DFT results

Formula	Symmetry	Case	measured	Functional	Remark	Result
diamond-cubic germanium	-	Cd_Ge, in the growth that favours it most	-	r2SCAN with HSE06 band edges	further charges may be stable	formation energy with Fermi level in mid gap 1.54 eV
D019 yttrium trialuminide	P6₃/mmc	-	-	r2SCAN	-	interband ε2 (0.5 eV) 48; interband ε2 (0.75 eV) 26; interband ε2 (1 eV) 29; interband ε2 (1.25 eV) 34; interband ε2 (1.5 eV) 30; interband ε2 (2 eV) 28
Fd3̄m C(100) covered by Pnma NiSi(001)	-	-	-	r2SCAN+rVV10	this method failed a lab check: work of separation	work of separation 3.31 J/m²
Rb₂MgHg₂Se₄ (rubidium magnesium mercury selenide)	C2/m	-	-	r2SCAN+rVV10	-	mean Bader basin volume (Rb) 27.8 Å³; mean Bader basin volume (Mg) 7.1 Å³; mean Bader basin volume (Hg) 24.3 Å³; mean Bader basin volume (Se) 36.4 Å³
SrPaNb₂O₈ (strontium protactinium niobium oxide)	I4̄	-	-	HSE06	-	calculated least direct gap 2.33 eV
Cu₃Au(111) in contact with SnO₂(101)	-	-	-	r2SCAN+rVV10 with HSE06 band edges	-	electron barrier 0.06 eV
calcite-type gallium borate	R3̄c	-	-	r2SCAN	-	band gap's slope at 300 K (by thermal expansion) -0.28 meV/K; band gap's zero point shift (by thermal expansion) -131 meV; band gap's shift at 300 K (by thermal expansion) -175 meV
Cmc21 WP2(010) on Ccce AuSn4(010)	-	-	-	r2SCAN+rVV10	-	work of separation 1.16 J/m²; shortest distance across 2.40 Å; contact potential 0.69 eV
Ba2Mg4ZnGa3	P-4m2	-	-	r2SCAN	-	mean Bader basin volume (Ba) 29.6 Å³; mean Bader basin volume (Mg) 9.8 Å³; mean Bader basin volume (Zn) 32.6 Å³; mean Bader basin volume (Ga) 43.6 Å³
Hf3CrPt12	P4/mmm	-	-	r2SCAN	-	calculated band gap 0.00 eV
Li₃Al₃SiTe₄Se₄	P2	-	-	r2SCAN+rVV10	-	shear modulus 16 GPa; Young's modulus 41 GPa
AgAl₄Se₇ (silver aluminum selenide)	Pmn2₁	-	-	r2SCAN+rVV10	-	field gradient Vzz (Ag) 13.6 ×10²¹ V/m²; field gradient's asymmetry (Ag) 0.34
ordered LiTe₀.₅S₁.₅	P2₁/c	-	highest zone-centre phonon = 364 cm⁻¹ (powder, FT-Raman spectroscopy)	r2SCAN	without LO-TO splitting	top optical phonon 383 cm⁻¹
AgCuAl2Te4	I-4	at 300 K	-	r2SCAN+rVV10	-	lattice thermal conductivity 3.9 W/(m K); isotopically pure lattice thermal conductivity 3.9 W/(m K); lattice thermal conductivity in 100 nm grains 1.9 W/(m K); lattice thermal diffusivity 2.8 mm²/s; isochoric heat capacity 1.37 MJ/(m³ K); heat capacity weighted anharmonic linewidth percent of frequency 1.6
rubidium calcium chloride	R3̄c	-	-	r2SCAN+rVV10	-	energy of formation -2.64 eV per atom
Ti₃CrRu₄ intermetallic	P4/mmm	-	-	r2SCAN	-	plasma frequency 3.08 eV; rms Fermi velocity 4.01 ×10⁵ m/s; resistivity times mean free path 24.3 ×10⁻¹⁶ Ω m²; lowest plasma frequency 2.50 eV; highest plasma frequency 3.34 eV; resistivity times mean free path along best axis 20.0 ×10⁻¹⁶ Ω m²
Pm3̄m ZrRh₃(111)/P2₁2₁2₁ BaGeO₃(001) interface	-	-	-	r2SCAN+rVV10 with HSE06 band edges	this method failed a lab check: a barrier's change between two metals on one substrate	electron barrier 0.52 eV; hole barrier 4.98 eV
P4₂/nmc ZrO₂(100) with a P4₂/mnm MgF₂(110) overlayer	-	-	-	r2SCAN+rVV10 with HSE06 band edges	-	valence offset (film less substrate) -2.74 eV; conduction offset (film less substrate) 1.20 eV
Ru₂WAl intermetallic	P4/mmm	-	-	r2SCAN	-	unscreened plasma energy of free electrons 5.65 eV; least unscreened plasma energy over polarisations 2.72 eV; sunlight absorbed by an opaque piece 44 %; daylight through a 10 nm film 19 %; width of hyperbolic range 0.32 eV; mean interband ε2 from 800 to 2500 nm 12
CrWRh₁₀ intermetallic	Cm	-	-	PBEsol	-	calculated band gap 0.00 eV
Rh₄CuAl₃ intermetallic	R3̄m	-	-	r2SCAN	-	colour CIELAB (L*) 75; colour CIELAB (a*) 5; colour CIELAB (b*) -1; colour CIELAB (C*) 5
Be₂Al₂CSe₃	P4̄m2	-	-	r2SCAN	-	shear modulus 64 GPa; Young's modulus 156 GPa
YRhPtIn intermetallic	F4̄3m	-	-	r2SCAN	-	electrons per atom (filled shells, Y 4d) 2.1; band centre from the Fermi level (filled shells, Y 4d) -3.12 eV; electrons per atom (filled shells, Rh 4d) 8.5; band centre from the Fermi level (filled shells, Rh 4d) -2.11 eV; electrons per atom (filled shells, Pt 5d) 9.0; band centre from the Fermi level (filled shells, Pt 5d) -3.52 eV
Tl₂PdAs₄Se₈(100)	P1̄	-	-	r2SCAN+rVV10	-	surface energy 0.23 J/m²